Simulation summary

compound; space group; case; measured; theory; remark; computed band gap [eV]
In3Al2As5; R3m; +4.5% uniaxial strain along [0001], other dimensions held; -; GW (G0W0@r²SCAN); -; 0.59
Nd2Mn2O7; P2_1, No. 4; -; -; r²SCAN+U; 4f levels left out; 0.63
ScZr3N4; Cmmm, No. 65; -; -; DFT-LDA; -; 0.00
In2GeS4; Pnma; -; -; HSE06 hybrid DFT; -; 1.29
Y10PdCd3; P6_3/mmc, No. 194; -; -; r2SCAN meta-GGA; -; 0.00
PdNiP; P-62m, No. 189; at the lattice parameters of PdNiAs; -; PBEsol+DMFT; -; 0.00
ordered W0.5Mo0.5Se0.75Te1.25; Cm, No. 8; at p = 4 GPa; -; HSE06 hybrid DFT; -; 0.98
PbO2; Pnma, No. 62; -; PbO2 (β, P42/mnm): optical gap 1.7 eV; HSE06 hybrid DFT; -; 0.47
Mn2CoAl; F-43m, No. 216; -0.75% (110) biaxial strain; -; HSE06 hybrid DFT; -; 0.00
C4H4BrN2O3Rb; P21/c; -; -; HSE06 hybrid DFT; -; 4.41
Ba2Au2Zn; C2/m, No. 12; +0.8% (001) biaxial strain; -; HSE06 hybrid DFT; -; 0.00
KCuPd2F8; P-1; -; -; HSE06 hybrid DFT; -; 1.93
Fe5Ge3O12; Fdd2, No. 43; -; -; HSE06 hybrid DFT; -; 1.59
aphthitalite (K1.5Na0.5SO4); -; -; -; HSE06 hybrid DFT; -; 7.46
MgAs2P2; P2_1/c, No. 14; -; -; HSE06 hybrid DFT; -; 0.77
Ba2BiFeO5; Cmc21; -; -; r²SCAN+U; -; 2.54
V2AlC MAX phase; P6_3/mmc, No. 194; -; band gap 0 eV (MAX phase, a metal, no gap); r2SCAN meta-GGA; -; 0.00
GdAsS; Pnma, No. 62; -; -; r2SCAN meta-GGA; -; 0.00
Y6P5F; C2/m, No. 12; -; -; HSE06 hybrid DFT; -; 0.00
FrPuO4; P4/mmm, No. 123; -; -; HSE06 hybrid DFT; -; 2.29
spinel CdAl2Se4; -; -; CdAl2Se4 (I-4): band gap 3.08 eV (13 K, optical energy gap); r2SCAN meta-GGA; -; 2.05
LuSn2; Cmcm, No. 63; -; -; r2SCAN meta-GGA; -; 0.00
Pb5HgO6; C2/m, No. 12; -; -; optB88-vdW; -; 0.58
Ba3La4O9; R3, No. 146; -; -; LC-ωPBE; -; 9.51